First-principles data

formula	symmetry	case	theory	remark	result	experimental value
Ba2Ga3Si	Fmmm	-	DFT (r2SCAN)	-	Si 3p PDOS per atom integrated over occupied states 3.3; occupied Si 3p band center relative to the Fermi level -2.41 eV	-
CaVF7	P21/m	-	DFT (r2SCAN)	-	∂E_g/∂p -29.5 meV/GPa; calculated slope of E_g versus the natural logarithm of volume 1.14 eV; calculated derivative of the smallest direct gap with respect to ln V 1.14 eV; bulk modulus 38.7 GPa	-
K2B2S7	C2/c	-	DFT (r2SCAN)	-	bulk modulus B 20 GPa	-
BaThPt4	F-43m	-	DFT (r2SCAN)	-	volumetric mass density 15.67 g/cc; cohesive energy 6.03 eV per atom; DOS at the Fermi level 0.277 per eV per atom	-
ordered Hg0.5Cd0.5S	R3m	n-type carriers	HSE06 with spin–orbit coupling	-	Seebeck coefficient α for a doping density of 1e+18/cm³ at room temperature -216 μV K⁻¹; Seebeck coefficient α for a doping density of 1e+19/cm³ at room temperature -74 μV K⁻¹; Seebeck coefficient α for a doping density of 1e+20/cm³ at room temperature -22 μV K⁻¹	-
Bi2Cu(SeO3)4	P21/c	-	hybrid DFT (HSE06)	-	high-frequency dielectric constant 3.82; refractive index n 1.95; Δn 0.094; sub-gap reflectivity R 0.104; electronic polarizability 33.6 Å³ per formula unit	-
RhGa4Al	I4/mcm	-	DFT (r2SCAN)	metallic, and in good metals electrons carry most of the heat	electronic thermal conductivity LσT at room temperature (Wiedemann–Franz) 13 W/m·K; bulk/shear modulus ratio 3.20; longitudinal sound velocity 4.59 km/s; transverse elastic wave velocity v_t 2.15 km/s; mean acoustic wave velocity 2.42 km/s; Θ_D 284 K; minimum lattice contribution to the thermal conductivity 0.77 W/m·K	-
RbTlTe	R3m	-	revTPSS	-	electron effective mass m* 0.41 mₑ	-
Si5H8Cl4	I-4	-	r²SCAN+rVV10	-	maximum phonon frequency 2258 cm-1; average phonon frequency 695 cm-1; Θ_D from the first moment of the phonon DOS 1334 K; width of the largest phonon bandgap 1289 cm-1; phonon zero-point energy E_ZP 129.3 meV per atom; c_v at 298 K 0.866 J g⁻¹ K⁻¹	-
TiTaFeCo	F-43m	-	DFT-PBEsol	-	electronic DOS in a window of about ±0.2 eV centered on the Fermi energy 0.873 states/eV per atom; ⟨v_F⟩ 3.123 10⁵ m/s; spin polarization ratio near the Fermi energy 37.81 %; G_Hill 70.20 GPa; modulus of elasticity (Hill average) 189.8 GPa; elastic stiffness coefficient c11 311.9 GPa	-
dibarium trisilicate	P2_1	-	DFT (r2SCAN)	-	formation energy -3.20 eV per atom	Ba2Si3O8 (P21/c): formation enthalpy -1000.2 kcal/mol, or -3.3364 eV/atom (298 K)
Ga2SiS	I-42d	-	r²SCANh	-	mean atomic volume 21.4 Å³/atom	-
MgIn4Sn3	Immm	-	DFT (r2SCAN)	-	electronic density of states N(E_F) with SO coupling 0.40 per eV per atom	-
Rh3Al5	Cmmm	-	DFT (r2SCAN)	-	ε_2 at 3 eV excluding the intraband (Drude) term 14; ε_2 at 5 eV excluding the intraband (Drude) term 11	-
C4H14CoN2O6P2	C2/c	-	r²SCAN+rVV10	-	elastic constant C44 10.6 GPa; elastic constant C55 6.7 GPa; elastic constant C66 9.2 GPa; elastic constant C15 -0.3 GPa; elastic constant C25 -5.5 GPa; elastic constant C35 4.3 GPa	-
Zr3Mn4Ge4	Immm	-	DFT (r2SCAN)	-	net spin moment 0.00 μB/atom	-
C14H8N4S2	P2_1/c	-	hybrid DFT (HSE06)	-	calculated E_g 2.30 eV	-
ErBiO3	R3c	-	r²SCANh	4f levels left out	calculated E_g 4.29 eV	-
Mo2Ru4AgAl	R-3m	-3.6% uniaxial strain along [0001], other dimensions held	PET-OMat-S (machine-learned potential)	-	softest optical mode frequency at q = 0 (negative if unstable) 117.2 cm-1	-
BaSbO2I	Cmcm	-	hybrid DFT (HSE06)	-	calculated minimum direct energy gap 3.65 eV	-
Rh6CuAl5	Cmmm	-	DFT-PBEsol	-	formation energy -0.94 eV per atom	-
ZnAs	Pbca	-	r²SCAN+rVV10	-	calculated E_g 0.60 eV	band gap 0.9 eV (diffuse reflectance)
SrLa2RhO6	P2_1/c	-	DFT (r2SCAN)	-	effective mass m_n* for electrons 7° away from the a axis 11 mₑ; effective electron mass in the b direction 29 mₑ; electron effective mass in a direction tilted 7 degrees from the perpendicular to the ab plane 32 mₑ	-
HfNbO4	I-4m2	at p = 4 GPa	vdW-DF3-opt2	-	mean atomic volume 13.2 Å³/atom	-
AgCuInGaTe4	I-4	-	r²SCAN+rVV10	-	u_rms,∥c(Ag, 298 K) 0.160 Å; √⟨u_⊥c²⟩ of Ag at 298 K 0.157 Å; u_rms,∥c(Cu, 298 K) 0.138 Å; √⟨u_⊥c²⟩ of Cu at 298 K 0.143 Å; u_rms,∥c(In, 298 K) 0.126 Å; √⟨u_⊥c²⟩ of In at 298 K 0.124 Å	-
BeGePAs	I2_12_12_1	Bi on the P site (Bi_{P}), 1/16 substitution	DFT (r2SCAN)	-	a-axis lattice constant 5.310 Å; cell length b 5.325 Å; c 10.68 Å; average bond length at the dopant site (4 nearest neighbors) 2.540 Å; lattice volume change on a per-atom basis 1.532 %	-
Al2Se5	C2/m	n-type carriers	HSE06 with spin–orbit coupling	-	Seebeck coefficient α for a doping density of 1e+18/cm³ at room temperature -449 μV K⁻¹; Seebeck coefficient α for a doping density of 1e+19/cm³ at room temperature -259 μV K⁻¹; Seebeck coefficient α for a doping density of 1e+20/cm³ at room temperature -116 μV K⁻¹; Seebeck coefficient α for a doping density of 1e+21/cm³ at room temperature -17 μV K⁻¹	-
Ruddlesden-Popper SrLa2Al2O7	-	temperature: 300 K	DFT (r2SCAN)	-	median phonon mean free path for heat conduction 21 nm; median velocity of the phonons responsible for heat conduction 3.6 km/s; median lifetime of heat-carrying phonons 6.9 ps	-
ordered CdSe0.5S0.5	P-4m2	-	hybrid DFT (HSE06)	-	calculated minimum direct energy gap 1.72 eV	-
CaPtGe2	Cmcm	(001) facet, CaGe2 termination above Ge	DFT (r2SCAN)	-	workfunction 3.77 eV	-
Sr2NiCuP2	P-6m2	-	DFT (r2SCAN)	metallic, and in good metals electrons carry most of the heat	electronic thermal conductivity LσT at room temperature (Wiedemann–Franz) 33 W/m·K; bulk/shear modulus ratio 1.63; longitudinal sound velocity 5.39 km/s; transverse elastic wave velocity v_t 3.13 km/s; mean acoustic wave velocity 3.47 km/s; Θ_D 379 K; minimum lattice contribution to the thermal conductivity 0.87 W/m·K	-
ordered GeTe0.5Se0.5	Pm	F on the Se site (F_{Se}), defect formation energy minimized over growth conditions	r²SCAN+rVV10 with HSE06 band edges	-	formation energy for E_F in the middle of the band gap 1.18 eV	-